DFT results

MgRu2Ta [Fm-3m] was studied in r2SCAN, where its mean Bader charge on magnesium atoms equals 1.59 e, its mean Bader charge on tantalum atoms equals 1.19 e and its mean Bader charge on ruthenium atoms equals -1.39 e.
Within r2SCAN, AuMgZn4 [F-43m] is found to have a CIE 1976 lightness of 88, a CIELAB a* of 0.00, a CIELAB b* (+ yellow, − blue) of -3 and a C* (CIELAB color) of 3.
Within HSE06, AgBa2Bi [Fm-3m] is found to have an optical dielectric constant of 25.5, a refractive index (RI) of 5.05, a birefringence magnitude of 0.000, an optical reflectivity at photon energies below E_g of 0.448 and an electronic polarizability α_e of 30.9 Å³ per formula unit.
trigonal lithium niobate was studied in MACE-MPA-0 (machine-learned potential), where its volume equals 11.2 Å^3/atom. Measurements on it find a volume of 10.62 Å³/atom (diffraction).
Within LDA, HfNiSi [Pnma] is found to have a N(E) within ~0.4 eV of E_F of 0.405 states/eV per atom.
V2O3(SeO4)2 [C2/c] was studied in r2SCAN, where its enthalpy of formation equals -1.43 eV atom⁻¹.
BaCaGe [P4/nmm] was studied in r2SCAN, where its distance to the convex hull equals 0.0 meV per atom, its atomization energy per atom equals 3.39 eV atom⁻¹ and its calculated density equals 4.06 g/cm³.
InGaSSe2 [Cc] was studied in r2SCAN, where its average distance between In and its 4 nearest neighbours equals 2.588 Å and its average distance between Ga and its 4 nearest neighbours equals 2.396 Å.
Co8IrZr3 [R3m] was studied in r2SCAN, where its G-modulus equals 60.8 GPa, its E equals 164 GPa, its Poisson's coefficient ν equals 0.35, its calculated density equals 9.63 g/cm³, its bulk modulus (K) equals 182 GPa and its universal elastic anisotropy index equals 0.24.
Within r2SCAN, CdInO6Sn2 [R3] is found to have a G-modulus of 48 GPa and an E of 131 GPa.
Within r2SCAN, ordered CsHg0.75Zn0.25In0.5Al0.5Te3 [C2/c] is found to have a calculated density of 5.28 g/cm³, an E_hull (compound itself excluded from the hull) of 2 meV per atom and an atomization energy per atom of 2.62 eV atom⁻¹.
Within r2SCAN, the (110) surface of NbNiO6Sr2 [I4/m] is found to have a γ_surf of 1.35 J m⁻².
Within r2SCAN+rVV10, AsCaMgSbSr [Cmc2_1] (at T = 600 K) is found to have a cubic force at classical thermal amplitudes (% of harmonic) of 25, a % of heat-carrying phonon scattering from 4ph processes of 14 and a percentage of κ_lat carried by phonon coherences of 12.
Within r2SCAN, AsI6Li2Tl [R-3] (uniaxial [0001] strain of +1%) is found to have a volume of 38.3 Å^3/atom.
A small electron polaron in alpha-molybdenum ditelluride was studied in r2SCAN+rVV10 (remark: no self-trapped carrier was found), where its polaron stabilization energy equals 0.00 eV.
La3Se6Ti [Cmc2_1] was studied in r2SCAN+rVV10, where its distance to the convex hull equals 106 meV per atom, its atomization energy per atom equals 5.39 eV atom⁻¹ and its calculated density equals 5.28 g/cm³.
Within r2SCAN with HSE06 band edges, a vacancy on the As sublattice in As4CdGa4Se [R3m] (Wyckoff position 3a (0, 0, 0.05)) (remark: further charges may be stable) is found to have a zero-phonon energy for hole capture at a centre of charge 0 of 0.59 eV, a relaxation energy E_rel (hole capture, initial charge 0) of 0.48 eV, a mean phonon energy ħω for hole capture at q = 0 of 14 meV and a classical NMP hole-capture barrier (initial charge state 0) of 0.01 eV.
Ti2Mo2AlC3 [P3m1] was studied in SevenNet-0 (machine-learned potential), where its bulk modulus B equals 181 GPa.
AsSbSe2Y4 [P2/m] was studied in r2SCAN+rVV10, where its N(E_F) with SOC equals 0.36 per eV per atom.
Within r2SCAN+rVV10, P-3m1 Nd2O2Se(0001) on I41/amd GdVO4(110) is found to have a work of separation (WoS) of 0.92 J m⁻², a minimum distance across the interface d_min of 2.13 Å and an interface dipole (ID) of -0.82 eV.
Cu2ZnGeSe2S2 [Pmn21] was studied in r2SCAN, where its magnetic moment per atom equals 0.00 Bohr magnetons per atom.
A F atom occupying a Se lattice site in Bi3InSe8Sn2 [C2/m] (Wyckoff 4i, at 0.12 0 0.46 in direct coordinates) was studied in HSE06, where its ε(+/0) − E_v equals 0.65 eV and its E_c − ε(+/0) equals 0.00 eV.
Within r2SCAN, Y2Nb4Al3C3 [C2/c] is found to have a magnetization of 0.042 T and a spin polarisation at the Fermi level of 10 %.
ordered Sc3Al0.5Ga0.5Si2 [C2/m] (under biaxial strain of -1.6% in the (001) plane) was studied in PET-OMAD-S (machine-learned potential), where its energy difference ΔE with respect to the unstrained lattice equals 7.253 meV per atom and its mean biaxial stress (tension positive) equals -4.090 GPa.
K2CuF5 [P4/mmm] was studied in r2SCAN shifted to the HSE06 gap, where its ordinary refractive index at 589 nm equals 1.53 and its n_c(589 nm) equals 1.67.
Within r2SCAN, Mg2PtZn3 [R-3m] is found to have an enthalpy of formation of -0.48 eV atom⁻¹.
Within r2SCAN+rVV10 with HSE06 band edges, cubic KHgF3(100) grown on orthorhombic ThS2(100) is found to have a band offset VBM(KHgF3) − VBM(ThS2) of -1.22 eV and a band offset CBM(KHgF3) − CBM(ThS2) of -0.71 eV.
Within r2SCAN shifted to the HSE06 gap, AcCO [C2/m] is found to have a n_b(589 nm) of 1.97, a refractive index at 589 nm in a direction 29° from the a axis of 1.98 and a refractive index n for 589 nm light polarised at 24° to the c axis of 2.15.
cadmium zirconate [Pnma] was studied in optB88-vdW, where its calculated minimum vertical band gap equals 2.588 eV.
Within r2SCAN, BaPt5Sn2 [Immm] is found to have a spectral extent of optical hyperbolicity of 0.00 eV and an average imaginary part of the interband relative permittivity (800–2500 nm) of 39.
B2CCeRh2 [I4/mmm] was studied in r2SCAN, where its CIE 1976 lightness equals 79, its CIELAB a* equals 0.00, its CIELAB b* (+ yellow, − blue) equals 6 and its C* (CIELAB color) equals 6.
Within r2SCAN, LiPSr [P6_3/mmc] is found to have a G-modulus of 39.8 GPa, an E of 93.4 GPa, a Poisson's coefficient ν of 0.17, a calculated density of 3.13 g/cm³, a bulk modulus (K) of 47.2 GPa and a universal elastic anisotropy index of 0.13.